Simulation summary

[r2SCAN+U ΔSCF, scaled to measurement] LiBaMgAlGeN4 (space group I-4), site: Ba1: estimated energy of Ce³⁺'s lowest 4f-5d absorption = 2.10 eV
[r2SCAN+U ΔSCF, scaled to measurement] Ca18Ac9P8NBr36 (space group P3m1): estimated energy of Ce³⁺'s lowest 4f-5d absorption = 2.28 eV
[r2SCAN+U ΔSCF, scaled to measurement] Sr3Ga3Ge2TaO14 (space group P321): estimated energy of Ce³⁺'s lowest 4f-5d absorption = 3.67 eV
[r2SCAN+U ΔSCF, scaled to measurement] LiGd2SiB3O10 (space group P-1): estimated energy of Ce³⁺'s lowest 4f-5d absorption = 3.39 eV
[r2SCAN+U ΔSCF, scaled to measurement] Sr3B2S6 (space group R-3c): estimated energy of Ce³⁺'s lowest 4f-5d absorption = 2.94 eV
[PBEsol ΔSCF, scaled to measurement] x-C2S: estimated energy of Ce³⁺'s lowest 4f-5d absorption = 3.61 eV
[r2SCAN+U ΔSCF, scaled to measurement] LiBaAl3N4 (space group P4_2/m): estimated energy of Ce³⁺'s lowest 4f-5d absorption = 2.15 eV
[r2SCAN+U ΔSCF, scaled to measurement] RbLuO2 (space group P6_3/mmc): estimated energy of Ce³⁺'s lowest 4f-5d absorption = 2.26 eV
[r2SCAN+U ΔSCF, scaled to measurement] La2BeAl2O7 (space group P-42_1m): estimated energy of Ce³⁺'s lowest 4f-5d absorption = 3.43 eV
[PBEsol ΔSCF, scaled to measurement] K5La4HO8 (space group P-1), site: La1: estimated energy of Ce³⁺'s lowest 4f-5d absorption = 1.60 eV